Computed values

Fe4Co3Ga [#127] | DFT-r2SCAN | magnetic moment: 1.96 μB/atom
ilmenite-type NiTiO3 | DFT-HSE06 (remark: not the ground state) | magnetic moment: 0.40 μB/atom [expt.: saturation moment per atom 0.446 μB (in a saturating field, 1.5 K, pulsed-field magnetisation)]
CaY3Ru [P21/m] | DFT-r2SCAN | magnetic moment: 0.06 μB/atom
MnCuPtAu [#47] | PBEsol+SOC | magnetic moment: 0.00 μB/atom
CoPt9In2 [P4/mmm] | DFT-r2SCAN | magnetic moment: 0.28 μB/atom
CeAgBr4 [P2/m] | r2SCAN+rVV10 | magnetic moment: 0.17 μB/atom
Ge2MoO7 [#4] | r2SCAN+rVV10 | magnetic moment: 0.00 μB/atom
Rb3Li2NpCl9 [#164] | r2SCAN+U | magnetic moment: 0.20 μB/atom
CaGe2O5 [Pbam] | DFT-HSE06 | magnetic moment: 0.00 μB/atom
Cs2Mn3S4 [#72] | DFT-r2SCAN | magnetic moment: 0.00 μB/atom
CsRbReS4 [P21/m] | r2SCAN+rVV10 | magnetic moment: 0.14 μB/atom
Ru4Co, (0001)-cut slab, t_film ≈ 11 Å, surface ∥ parent {111}_cubic, outermost Ru → Fe | MS-B86bl (remark: doubtful) | magnetic moment: 1.54 μB/atom
Nb4P3N [R3m] | r2SCAN+rVV10 | magnetic moment: 0.00 μB/atom
full-Heusler Co2TiSi | BLYP | magnetic moment: 0.50 μB/atom [expt.: saturation moment per atom 0.49 μB (L2_1)]
CrH2P3O10·2H2O [#13] | r2SCAN+U+rVV10 | magnetic moment: 0.14 μB/atom
LiAgF4 [#36] | r2SCAN+rVV10 | magnetic moment: 0.00 μB/atom
B2 CoHf [Pm-3m] | LAK (remark: not the ground state) | magnetic moment: 0.49 μB/atom
Ru3Au5 [#63] | DFT-r2SCAN (remark: the magnetic order is undecided) | magnetic moment: 0.00 μB/atom
CeFeI6 [#162] | r2SCAN+U+rVV10 | magnetic moment: 0.00 μB/atom
PbZrF6 [Cmme] | DFT-r2SCAN | magnetic moment: 0.00 μB/atom
Ti5RhSb2 [#140] | DFT-r2SCAN | magnetic moment: 0.00 μB/atom
TlZnAsO4 [#4] | DFT-r2SCAN | magnetic moment: 0.00 μB/atom
MnZr4S8 [#216] | DFT-r2SCAN | magnetic moment: 0.00 μB/atom
V3Al [#223] | WC | magnetic moment: 0.00 μB/atom